Calculated properties

trigonal Mg3Zn3S5Se (P3m1, no. 156)
functional: HSE06@PBE
calculated energy gap: 2.88 eV

Sr2CrOsO6 (R-3)
functional: r2SCAN+rVV10
calculated energy gap: 0.98 eV

Heusler LuPd2Pb (Fm-3m)
functional: LAK
calculated energy gap: 0.00 eV

rhombohedral BaTh2O2N2 (R-3m, no. 166)
functional: HSE06
calculated energy gap: 2.17 eV

tetragonal Li2Rh4ZnGa (P4/mmm, no. 123)
functional: r2SCAN
calculated energy gap: 0.00 eV

ScAsSe2Te, sheet
functional: HSE06
calculated energy gap: 1.62 eV

tetragonal CdInTe2 (I-42m, no. 121)
functional: HSE06
calculated energy gap: 0.00 eV

MoSi2-type Ti2Pd (I4/mmm)
functional: vdW-DF-cx
calculated energy gap: 0.00 eV

RbTeF7 (R3m)
functional: PBE
calculated energy gap: 3.41 eV

Na7CdBC57 (P1)
functional: r2SCAN
calculated energy gap: 0.00 eV

rock-salt strontium sulfide (Fm-3m, no. 225)
functional: GW (G0W0@PBE)
calculated energy gap: 3.88 eV
experimental value: band gap = 4.1 eV (298 K)

Y2ThC3 (P-3m1)
functional: r2SCAN
calculated energy gap: 0.00 eV

cubic Pb2SnTiS6 (Fm-3m, no. 225)
functional: rVV10
calculated energy gap: 0.00 eV

Cs2CrSnBr6 (P4/mmm)
functional: HSE06
calculated energy gap: 0.42 eV

rhombohedral Ba3H5Cl (R3m, no. 160)
functional: HSE06
calculated energy gap: 1.90 eV

orthorhombic Sr2LaAlO5 (Ima2, no. 46)
functional: DD-r2SCANH with spin-orbit coupling
calculated energy gap: 6.76 eV

tetragonal LiAlSe2 (lithium aluminum selenide) (I-42d, no. 122)
functional: r2SCANh
calculated energy gap: 4.10 eV
experimental value: LiAlSe2 (Pna21): band gap = 3.6 eV (powder, optical band gap)

MgCN2 (R-3m), +1.2% biaxial strain in the (0001) plane
functional: PBEsol
calculated energy gap: 3.74 eV

orthorhombic InCl (indium(I) chloride) (Cmcm, no. 63)
functional: LDA
calculated energy gap: 0.54 eV

CsSnICl2 (P4/mmm)
functional: HSE06@PBE
calculated energy gap: 0.88 eV

tetragonal KCa9 (P4/mmm, no. 123)
functional: r2SCAN
calculated energy gap: 0.00 eV

monoclinic K4S5 (Cm, no. 8)
functional: HSEsol
calculated energy gap: 2.68 eV

orthorhombic TlCaBr2Cl (Amm2, no. 38)
functional: G0W0 with spin-orbit coupling
calculated energy gap: 6.09 eV

tetragonal NbBO4 (I41/a, no. 88)
functional: HSE06
calculated energy gap: 3.99 eV

trigonal Sc2TeO6 (scandium tellurate) (P312, no. 149)
functional: HSE06
calculated energy gap: 4.80 eV

tetragonal CoAl3 (P4/mmm, no. 123)
functional: rSCAN
calculated energy gap: 0.00 eV

tetragonal ordered Si0.25Ge0.75 (P-4m2, no. 115), +3.6% equibiaxial strain in (001), other strain components zero
functional: HSE06
calculated energy gap: 0.50 eV

w-aluminum nitride, -1.5% uniaxial deformation along [1-100]
functional: HSE06@PBE
calculated energy gap: 5.65 eV
experimental value: unstrained AlN (hexagonal, P63mc): band gap = 6.28 eV (0 K)

trigonal Sc2InN3 (P-3m1, no. 164)
functional: PBEsol
calculated energy gap: 0.97 eV

OsSe2 (Pnnm)
functional: HSE06
calculated energy gap: 0.95 eV

tetragonal SrHgCl4 (I41/a, no. 88)
functional: r2SCAN+rVV10
calculated energy gap: 3.28 eV

paraelectric antimony sulfoiodide
functional: HSE06
calculated energy gap: 2.30 eV
experimental value: optical gap = 1.95 eV (paraelectric, 300 K, optical absorption edge)